Q: What does r2SCAN+rVV10 give for Ge₂Te₂S (Cmc2₁)?
A: The cell volume per atom is 25.6 Å³ per atom.

Q: What does PBEsol give for HfZr₂Pt₄Bi₄ (Ama2)?
A: The cell volume per atom is 24.1 Å³ per atom.

Task: estimate the PET-OMat-S (machine-learned potential) result for Mg3BN3 (P4/mmm) (+2.4% uniaxial strain along [001]).
Answer: cell volume per atom 11.1 Å³ per atom
When unstrained Mg3BN3 (P63/mmc) is measured, the volume is 12.46 Å³/atom (diffraction).

Task: estimate the TM result for PdInSn (F4̄3m).
Answer: cell volume per atom 21.7 Å³ per atom

Task: estimate the r2SCAN+rVV10 result for Na₆MoAs₄ (P6₃mc).
Answer: cell volume per atom 24.7 Å³ per atom

Task: estimate the rMS-RPBEl result for omega-Nb (P6/mmm) (uniaxially strained by +1.5% along [11̄00]).
Answer: cell volume per atom 18.3 Å³ per atom
In the lab, unstrained Nb (Im-3m) shows a volume of 18.56 Å³/atom (diffraction).

Q: What does PET-OMat-S (machine-learned potential) give for MgZnO₂ (P4̄m2) (ε_biax = -1.5% in the (001) plane)?
A: The cell volume per atom is 12.2 Å³ per atom.

Task: estimate the r²SCAN result for VMnCo₄Ga₂ (R3̄m).
Answer: cell volume per atom 11.7 Å³ per atom

Task: estimate the PBEsol result for GeO (Fm-3m).
Answer: cell volume per atom 13.0 Å³ per atom

Task: estimate the PBEsol result for Sn₄Si₃C (P3m1) (ε_biax = +2.25% in the (0001) plane).
Answer: cell volume per atom 24.9 Å³ per atom

Task: estimate the HSE06+D3 result for AuCN (P6mm).
Answer: cell volume per atom 18.4 Å³ per atom

Task: estimate the PBEsol result for Cu₂CdSnSe₄ (Aem2).
Answer: cell volume per atom 24.2 Å³ per atom
In the lab, Cu2CdSnSe4 (I-42m) shows a volume of 24.26 Å³/atom (diffraction).